{"compound": "TlOsO4", "space_group": "I41/a", "method": "DFT-r2SCAN", "energy above hull (E_hull) [meV per atom]": 30, "atomization energy per atom [eV per atom]": 4.62, "DOS at the Fermi level [per eV per atom]": 0.07, "bare Sommerfeld coefficient [mJ/(mol K²)]": 1.02, "crystallographic density Dx [g cm⁻³]": 7.03, "spin-orbit-corrected formation energy per atom [eV per atom]": -0.990}
{"compound": "Y2Co3Al", "space_group": "R-3m", "method": "DFT-r2SCAN", "energy above hull (E_hull) [meV per atom]": 48, "atomization energy per atom [eV per atom]": 4.55, "DOS at the Fermi level [per eV per atom]": 0.66, "bare Sommerfeld coefficient [mJ/(mol K²)]": 9.42, "crystallographic density Dx [g cm⁻³]": 6.28}
{"compound": "PdAg2Zn5", "space_group": "I4/mmm", "method": "DFT-r2SCAN", "energy above hull (E_hull) [meV per atom]": 28, "atomization energy per atom [eV per atom]": 2.33, "DOS at the Fermi level [per eV per atom]": 0.26, "bare Sommerfeld coefficient [mJ/(mol K²)]": 4.96, "crystallographic density Dx [g cm⁻³]": 9.15}
{"compound": "LaRhAl5", "space_group": "P4/mmm", "method": "DFT-r2SCAN", "energy above hull (E_hull) [meV per atom]": 86, "atomization energy per atom [eV per atom]": 4.49, "DOS at the Fermi level [per eV per atom]": 0.25, "bare Sommerfeld coefficient [mJ/(mol K²)]": 4.20, "crystallographic density Dx [g cm⁻³]": 4.63}
{"compound": "Pt3Ga", "space_group": "P4/mbm", "measured": "Pt3Ga (Pm-3m): formation enthalpy = -165 kJ/mol (powder, direct synthesis calorimetry at 1373 K)", "method": "DFT-r2SCAN", "energy above hull (E_hull) [meV per atom]": 0.0, "atomization energy per atom [eV per atom]": 5.45, "DOS at the Fermi level [per eV per atom]": 0.54, "bare Sommerfeld coefficient [mJ/(mol K²)]": 5.08, "crystallographic density Dx [g cm⁻³]": 18.17, "spin-orbit-corrected formation energy per atom [eV per atom]": -0.448}
{"compound": "Rh2ZnIn5", "space_group": "P42/m", "method": "DFT-r2SCAN", "energy above hull (E_hull) [meV per atom]": 0.0, "atomization energy per atom [eV per atom]": 3.44, "DOS at the Fermi level [per eV per atom]": 0.45, "bare Sommerfeld coefficient [mJ/(mol K²)]": 8.48, "crystallographic density Dx [g cm⁻³]": 8.18}
{"compound": "Pd3Se", "space_group": "Immm", "method": "DFT-r2SCAN", "energy above hull (E_hull) [meV per atom]": 117, "atomization energy per atom [eV per atom]": 3.80, "DOS at the Fermi level [per eV per atom]": 0.73, "bare Sommerfeld coefficient [mJ/(mol K²)]": 6.88, "crystallographic density Dx [g cm⁻³]": 10.49}
{"compound": "LiY3Rh2", "space_group": "P-3m1", "method": "DFT-r2SCAN", "energy above hull (E_hull) [meV per atom]": 18, "atomization energy per atom [eV per atom]": 4.76, "DOS at the Fermi level [per eV per atom]": 0.50, "bare Sommerfeld coefficient [mJ/(mol K²)]": 7.14, "crystallographic density Dx [g cm⁻³]": 6.36}